First-principles data

Crystal; Symmetry; System; Method; Remark; Result; observed
NpI4; C2/c; -; r2SCAN+rVV10 shifted to the HSE06 gap; -; "computed energy difference ΔE (absorption onset minus band gap) 0.05 eV; E_onset (direct absorption, α = 10/μm) 2.26 eV; optical absorption coefficient for vertical transitions at a wavelength of 589 nm 7.3 per μm; limiting efficiency of a 0.5-micrometre-thick solar cell based on the direct absorption spectrum 28.7 %"; -
PbMnCl6; R-3m, #166; -; r2SCAN+U+rVV10; -; "formation energy relative to the convex hull 85 meV/atom; density 3.87 g/cm3; DFT+SOC formation energy -1.022 eV/atom"; -
Nb2V3Al; R-3m; -2.4% biaxial strain in the (11-20) plane; HSE06; -; lowest optical phonon frequency at Γ (imaginary shown as negative) 150.2 cm^-1; -
Zr3Fe3CuGe2; P-62m, #189; -; r²SCAN; -; "avg. Bader charge (Zr) 1.49 e; avg. Bader charge (Fe) -0.13 e; avg. Bader charge (Cu) -0.94 e; avg. Bader charge (Ge) -1.57 e"; -
Hf5In11; P4mm, #99; -; PBEsol; -; mean atomic volume 21.3 Å³ per atom; -
Rb2SnAsH; P2_1/m, #11; -; r2SCAN+rVV10; -; "tin electric field gradient (V_zz) -18.1 ×10²¹ V/m²; EFG asymmetry parameter η at the Sn site 0.16; arsenic electric field gradient (V_zz) -20.9 ×10²¹ V/m²; EFG asymmetry parameter η at the As site 0.42; absolute value of eQV_zz/h at the arsenic nucleus 157 MHz; position of the highest-frequency peak in the arsenic NQR spectrum 80.9 MHz"; -
Ca3TeO6 (calcium orthotellurate); P2_1/c, #14; -; HSE06; -; computed band gap 5.54 eV; -
HoCu4Cd(111) slab; F-43m, #216; Ho termination above Cu; r²SCAN; -; WF 3.28 eV; -
Ba4Rh3Cu; Pmm2; -; r²SCAN; -; "plasma energy 2.43 eV; √⟨v_F²⟩ 3.42 ×10⁵ m/s; interconnect figure of merit ρλ 31.4 ×10⁻¹⁶ Ω m²; lowest free-carrier plasma energy 0.90 eV; ω_p,max 3.83 eV; ρλ along the most favorable axis 13.1 ×10⁻¹⁶ Ω m²"; -
CsErCdTe3; Cmcm; Fe on Er's site; r2SCAN+rVV10 with HSE06 band edges; 4f levels left out; "acceptor ionization energy (0/1-) 0.66 eV; acceptor level (0/1-) below E_c 1.54 eV; double acceptor level (1-/2-) above E_v 2.20 eV; double acceptor level (1-/2-) below E_c 0.00 eV"; -
Tl2YScTe4; P2/m, #10; -; r2SCAN+rVV10; -; "out-of-plane hole effective mass (⊥ ab) 0.14 m0; hole effective mass along a 0.27 m0; m_h* (∥ b) 0.27 m0"; -
AlIn3N3As; Pm; -; r2SCAN+rVV10; -; electronic density of states near the Fermi level (within about 0.2 eV) 0.089 states/eV per atom; -
Sr3ErRhO6; R-3c, #167; at 300 kelvin; r²SCAN; -; "cutoff frequency for 50% of the phonon heat transport 66 cm^-1; cutoff frequency for 90% of the phonon heat transport 163 cm^-1"; -
BiIn2Te4; P4/nnc, #126; p-type transport; HSE06+SOC; -; "peak τ-scaled power factor σS²/τ at 300 K 6.8 ×10¹⁰ W/(m K² s); peak τ-scaled power factor σS²/τ at 600 K 13 ×10¹⁰ W/(m K² s); peak τ-scaled power factor σS²/τ at 900 K 17 ×10¹⁰ W/(m K² s)"; -
Sr3Nb2O8; R-3, #148; -; the Bethe-Salpeter equation for an X-ray absorption spectrum (on r2SCAN's bands); -; BSE-calculated cross-section σ at the first peak of the oxygen K-edge NEXAFS spectrum 2.53 Mb; -
C5H9Br4Hg2NO2; P1; -; rVV10; doubtful: the cell isn't fully relaxed; computed min. direct gap 2.405 eV; -
Ag2CrO4 (silver(I) chromate); Fd-3m, #227; p-type transport; r2SCAN+SOC; The undoped crystal's own electrons and holes change the coefficient by 10 μV/K or more up to 10¹⁸ per cm³ at 900 K, and the second set's often at heavier doping and lower temperature too. Those values hang on the gap, and on giving electrons and holes the same relaxation time. r2SCAN usually makes a gap too narrow. HSE06 gives these bands a gap of 2.42 eV; "S (900 K, doping 1e+18 cm⁻³) 775 μV K⁻¹; S (900 K, doping 1e+19 cm⁻³) 614 μV K⁻¹; S (900 K, doping 1e+20 cm⁻³) 417 μV K⁻¹; S (900 K, doping 1e+21 cm⁻³) 228 μV K⁻¹"; -
I4_1/amd YSi2(103) on C2/c Y2SiO5(11-1); -; -; r2SCAN+rVV10; -; "shortest nearest-neighbour distance across the interface 2.24 Å; potential step due to the interface dipole 1.77 eV"; -
Ti8Pd3Ag; P4/mmm, #123; -; r²SCAN; -; "Ti 3d orbital occupancy per atom 2.9; E_F-referenced center of mass of the occupied Ti 3d partial DOS -1.48 eV; Pd 4d orbital occupancy per atom 9.2; E_F-referenced center of mass of the occupied Pd 4d partial DOS -4.10 eV; Ag 4d orbital occupancy per atom 9.7; E_F-referenced center of mass of the occupied Ag 4d partial DOS -5.38 eV"; -
KNaGa2Ti4O12; P-1; -; r2SCAN+rVV10; -; "density 3.86 g/cm3; energy of cohesion 5.96 eV/atom"; -
FeSnSbO6; P4_2nm, #102; -; r2SCAN+U; -; "minimum Sb–O interatomic distance 1.98 Å; minimum Fe–O interatomic distance 2.02 Å; minimum Sn–O interatomic distance 2.05 Å"; -
LaY4Al5; P4/mmm, #123; -; r²SCAN; -; "plasma energy 3.10 eV; √⟨v_F²⟩ 5.02 ×10⁵ m/s; interconnect figure of merit ρλ 27.6 ×10⁻¹⁶ Ω m²; lowest free-carrier plasma energy 2.28 eV; ω_p,max 3.43 eV; ρλ along the most favorable axis 22.9 ×10⁻¹⁶ Ω m²"; -
Lu3Al(10-12) slab; P6_3/mmc, #194; -; r²SCAN; -; surface energy per unit area 1.29 J m-2; -
NiPt4Al; Cmmm, #65; -; r2SCAN+SOC; -; "MAE/V 0.47 MJ/m³; magnetocrystalline energy 0.25 meV per magnetic atom; spin magnetization μ₀M 0.18 T"; -
Ba4GeP4; P4_2/nmc, #137; -; r2SCAN+rVV10; -; "conduction-band density-of-states effective mass 0.91 m0; effective density of states at the conduction band edge at 300 K 2.2e+19 cm⁻³; energy separation between the two lowest conduction bands 0.40 eV; hole effective mass m_h* 0.97 m0; effective hole mass for density of states calculations 1.5 m0; effective DOS N_v (T = 300 K) 4.7e+19 cm⁻³"; -
BaAgS2; P4/mmm; -; r2SCAN-L; -; electronic density of states near the Fermi level (within about 0.4 eV) 0.408 states/eV per atom; -
gamma-iron disilicide(110) slab; -; slab thickness = 3.8 Å; WC; -; WF 4.74 eV; FeSi2 (Cmce): work function = 4.7 eV (film, ultraviolet photoelectron spectroscopy)
BaSnN2; I-42d; -; r2SCAN shifted to the HSE06 gap; -; "computed energy difference ΔE (absorption onset minus band gap) 0.04 eV; E_onset (direct absorption, α = 10/μm) 3.43 eV; optical absorption coefficient for vertical transitions at a wavelength of 589 nm 0.00 per μm; limiting efficiency of a 0.5-micrometre-thick solar cell based on the direct absorption spectrum 10.7 %"; -
PuSnBr5; P21/m; 119Sn Mössbauer spectrum; r2SCAN+rVV10; -; "tin isomer shift referenced to SnO2 or CaSnO3 4.15 mm/s; ΔE_Q(Sn) 0.38 mm/s; tin electric field gradient (V_zz) -4.05 ×10²¹ V/m²; EFG asymmetry parameter η at the Sn site 0.89"; -
CaAgCl3; P-31m, #162; -; evGW0@r2SCAN; -; computed band gap 5.85 eV; -
MgGa4O7; C2/c, #15; Al-for-Mg substitution (Al_Mg), at the defect's most favorable μ limit; r2SCAN with HSE06 band edges; -; defect formation energy E^f for a mid-gap Fermi level -0.92 eV; -
WCo2Zn; P4/mmm, #123; -2.4% equibiaxial strain in (001); r²SCAN; -; strain perpendicular to the (001) plane 3.099 %; -